First-principles data

We ran r2SCAN on La2CrPdAs2O2 in P-4m2, No. 115 and found that its fractional change in magnetic moment per fractional change in volume is 0.78 and its modulus of hydrostatic compression is 83.3 GPa.

When Hf2Mn3Fe in R-3m, No. 166 is calculated with r2SCAN, the largest atomic magnetic moment is 2.89 μ_B, the magnetic polarization J is 0.00 T, the abs(P(EF)) is 0.00 % and the FM stabilisation energy against the most favourable competing order is -55 meV per magnetic atom.

When PdSiF6 in R-3 (at 600 K) is calculated with r2SCAN, the lattice thermal conductivity along the a axis is 3.5 W/m-K, the lattice thermal conductivity along the b axis is 3.5 W/m-K and the κ_lat (c axis) is 4.3 W/m-K.

We ran r2SCAN on V2Fe in I4/mmm, No. 139 and found that its V/N is 12.8 Å3/atom.

We ran HSE06 + SOC on electrons in PbSnTe2 in P4/mmm and found that its (PF/τ)_max (300 K) is 6.5 ×10¹⁰ W/(m K² s), its (PF/τ)_max (600 K) is 29 ×10¹⁰ W/(m K² s) and its (PF/τ)_max (900 K) is 68 ×10¹⁰ W/(m K² s).

When a substitutional lead impurity at the germanium site (Pb_Ge) (8-fold site) in Ca5Ge3 in I4/mcm, No. 140 (1 out of 12) is calculated with PBEsol, the ΔE_sub is -0.13 eV.

When Ga2Al4P3As3 in P3m1, No. 156 is calculated with PET-OMAD-S (machine-learned potential) (remark: without LO-TO splitting), the ω_max(Γ) is 441 1/cm.

When Ga4SbAs3 in P-43m, No. 215 is calculated with r2SCAN+rVV10, the εs is 14.8.

When orthorhombic perovskite strontium plumbate is calculated with r2SCAN, the high-frequency dielectric constant is 5.72, the ε0 − ε∞ is 15.6, the refractive index is 2.39, the n_max − n_min is 0.031, the R (below Eg) is 0.168 and the αel is 10.8 Å³ per formula unit.

When HoRh6Ge4 in P-6m2, No. 187 is calculated with r2SCAN, the shear modulus is 82.2 GPa, the elastic modulus is 217 GPa, the Poisson coefficient is 0.32, the ρ is 10.6 g/cm³, the modulus of hydrostatic compression is 199 GPa and the A^U is 0.15.

When AuAmBr6 in C2/m, No. 12 is calculated with r2SCAN+rVV10, the avg. Bader vol. (Au) is 20.6 Å³, the avg. Bader vol. (Am) is 21.2 Å³ and the avg. Bader vol. (Br) is 35.6 Å³.

When sodium niobate (phase Q) is calculated with r2SCAN, the V/N is 11.9 Å3/atom. Experiment gives it a volume of 12.28 Å³/atom (diffraction).

When a Bi(0001) coating on tungsten carbide-type MoC(10−10) is calculated with r2SCAN+rVV10, the work of separation W_sep is 1.00 J/m^2, the work of adhesion (lesser of the work of separation and twice the metal surface energy) is 0.62 J/m^2, the θc is 0 degrees and the interfacial spacing d is 2.20 Å.

We ran r2SCAN on A15 Mo3Sn in Pm-3n, No. 223 (under biaxial strain of -2% in the (001) plane) and found that its ρ is 10.50 g/cm³, its ⟨dNN⟩ is 2.584 Å, its shortest Mo–X distance (X in the first shell) is 2.480 Å, its maximum first-shell bond length around molybdenum is 3.133 Å and its out-of-plane strain normal to (001) is 1.352 %.

We ran PBEsol on the (0001) surface of V2SnC MAX phase and found that its surface energy γ is 1.62 J/m^2.

When vanadium(III) phosphate in Pnma, No. 62 is calculated with r2SCAN+U, the elastic modulus c11 is 170 GPa, the elastic modulus c12 is 0.8 GPa, the elastic modulus c13 is 67.7 GPa, the elastic modulus c22 is 132 GPa, the elastic modulus c23 is 12.5 GPa and the elastic modulus c33 is 148 GPa.

When a sheet of MnSeTe in P3m1 (3 layers) is calculated with r2SCAN+rVV10, the cleaving energy is 0.46 J/m^2.

When Mg4Pd2InAl in P-6m2, No. 187 is calculated with r2SCAN, the hyperbolic bandwidth is 0.25 eV and the avg. Im ε_inter for λ from 800 to 2500 nm is 16.

We ran HSE06 on Ca2ScMoO6 in P21/c, No. 14 and found that its high-frequency dielectric constant is 4.69, its refractive index is 2.17, its n_max − n_min is 0.037, its R (below Eg) is 0.136 and its αel is 15.9 Å³ per formula unit.

When V2SeS3 in Pm is calculated with r2SCAN+rVV10, the magnetic polarization J is 0.22 T and the spin polarisation P(EF) is 79 %.

When LiGeTaO5 in P21/c, No. 14 is calculated with r2SCAN, the enthalpy of formation is -2.52 eV per atom.

We ran HSE06 on Al2Ga3BP6 in Pmm2, No. 25 and found that its theoretical energy band gap is 1.57 eV.

We ran PBEsol+D3(BJ) on θ-Al2Cu in I4/mcm (remark: doubtful: it includes the strain energy of another functional's geometry) and found that its enthalpy of formation is -0.16 eV per atom. Experiment gives it a formation enthalpy of -9.75 kcal/mol (298 K).

When the (100) surface of La3CrN5 in I4/mcm (ending in La over 2 N) is calculated with r2SCAN (remark: The ionisation energy lies outside the usual range, so it may be wrong), the shift of the outer La atoms toward the vacuum, relative to the slab midplane is -0.35 Å.